First-principles data

MoSTe [No. 186], nanosheet, 1L nanosheet
functional: PBE+D3(BJ)
cleaving energy: 0.7 J m-2

ErZnF5 [No. 11]
functional: r2SCAN
formation energy: -3.6 eV atom⁻¹

Nb4CoZn [P4/mcc]
functional: anisotropic Eliashberg theory in r2SCAN
T_c (anisotropic Eliashberg, r2SCAN): 5.7 K

NbMoN2 [No. 44]
functional: r2SCAN
lowest optical phonon frequency at Γ (imaginary shown as negative): 217.9 1/cm

KSn3SbTe5 [No. 8], temperature: 300
functional: PET-OMAD, anharmonic (SCPH), static frequency at 300 K (on a structure that the potential relaxed and DFT didn't)
lowest static optical phonon frequency at Γ (SCPH, ML potential, 300 K): 26 1/cm

WVS3Te [No. 31], nanosheet, 1L nanosheet
functional: PBE+D3(BJ)
cleaving energy: 0.6 J m-2

Ba2Si2O5Cl2 [No. 155], gap: HSE06
functional: the Bethe-Salpeter equation (on r2SCAN's bands)
lowest singlet exciton binding energy from the Bethe–Salpeter equation: 0.939 eV
E(first bright exciton) − E(S_1): 0.000 meV
total oscillator strength per unit volume of the lowest-energy bright exciton: 0.75 per nm³
first bright exciton's oscillator strength in its most strongly absorbed polarisation: 1.1 per nm³
ΔE_ST: 160.7 meV

KCeNiAcO6 [No. 216]
functional: r2SCAN+rVV10
net magnetic moment μ: 0.0 μ_B/atom

1T-SnSSe, nanosheet, 2 monolayers
functional: r2SCAN+D3(BJ)
remark: doubtful
surface ionization energy: 6.6 eV

BaScSb [P4/nmm]
functional: r2SCAN
crystal density: 5.06 g/cm³
signed distance to the hull of all other phases (positive above): 65 meV per atom
cohesive energy of the solid: 3.83 eV atom⁻¹
electronic density of states at the Fermi level N(E_F): 0.57 per eV per atom

Bi2SeS2 [R-3m]
functional: r2SCAN, of the electrons alone, at long wavelengths
n_max − n_min: 0.943
refraction index: 3.599

hcp Sc [P63/mmc], at 3 GPa
functional: PBEsol
lattice constant a: 3.228 Å
c: 4.998 Å
crystal density: 3.311 g/cm³
mean nearest-neighbor separation: 3.117 Å
minimum first-shell coordination distance d_min of Sc: 3.117 Å
distance from Sc to its farthest first-shell neighbor: 3.228 Å
experimental value: Sc (hcp, P63/mmc) at ambient pressure: a = 3.3, c = 5.23 Å, density 3 g/cm³

kesterite-type Cu2ZnGeS4
functional: HSE06
calculated minimum direct band gap: 1.91 eV
experimental value: band gap 2.25 eV (single crystal, spectroscopic ellipsometry at room temperature)

β-SiC, (110)-plane biaxial strain: +1.5%
functional: GLLB-SC
harmonic mean of the directional hole effective masses: 0.498 m_0
experimental value: unstrained SiC (3C, F-43m): hole mass 0.45 m_e

elpasolite Cs2KGaF6
functional: r2SCAN
formation energy: -3.1 eV atom⁻¹

CsAu3Te2 [No. 164]
functional: r2SCAN
crystal density: 7.564 g/cm³
mean nearest-neighbor separation: 2.842 Å
lattice constant a: 6.765 Å
c: 5.422 Å
average of the 3 shortest interatomic distances from the Te site: 2.604 Å

α-Zr, at a pressure of 4 GPa
functional: optB86b-vdW
lowest optical phonon frequency at Γ (imaginary shown as negative): 65.77 1/cm

CdFeCr2O6 [No. 26]
functional: PBE+U
cell volume per atom: 11 Å³/atom

SrBeO2 [No. 64]
functional: r2SCAN
signed distance to the hull of all other phases (positive above): 8 meV per atom

Sc2Zn2InGaO8 [No. 8], neutral Sc vacancy defect (site 2 of 2), simulation box of 28 atoms
functional: PW91
total magnetic moment per cell: 3 Bohr magnetons
highest spin moment of any atom: 0.393 Bohr magnetons

Pd2AuCuSn [No. 156]
functional: PBE
remark: doubtful: it includes the strain energy of another functional's geometry
formation energy: -0.1 eV atom⁻¹

HfTiGaC [No. 164]
functional: r2SCAN
cell volume per atom: 15 Å³/atom

MgHfPd2Sb2 [No. 122]
functional: r2SCAN
crystal density: 8.66 g/cm³
cohesive energy of the solid: 4.34 eV atom⁻¹

Cd2ZnS2Se [I-4m2]
functional: WC
remark: doubtful: it includes the strain energy of another functional's geometry
formation energy: -0.6 eV atom⁻¹